Computed values

* SmGaSb2 (C2221), (041) surface: r2SCAN vacuum work function 3.91 eV
* Ba4CaZr5O15 (No. 123): r2SCAN elastic shear modulus 92 GPa, modulus of elasticity 232 GPa
* Bi2Zr6O15 (No. 2): PBEsol E_form -3.00 eV/atom
* HgTe (P63/mmc), at 4 GPa: PBEsol V/N 30.9 Å³/atom [observed: HgTe (F-43m) at ambient pressure: volume = 33.85 Å³/atom (diffraction)]
* Cu6SnMoS8 (F-43m): r2SCAN electron effective mass 0.22 mₑ
* LaBiAl2O6 (No. 146): HSE06 calculated Eg 4.60 eV
* 2H-CuAlO2 (P63/mmc), +0.8% biaxial strain in the (10-10) plane: r2SCAN lowest zone-centre optic mode frequency (negative when imaginary) 80.76 cm-1
* Tl2Rh2SnS6 (No. 162): r2SCAN band center ε_5s − E_VBM of occupied Sn states -7.59 eV, electron occupation of the 5p subshell per tin atom 1.9, electron occupation of the 3p subshell per sulfur atom 4.5, band center ε_3p − E_VBM of occupied S states -2.97 eV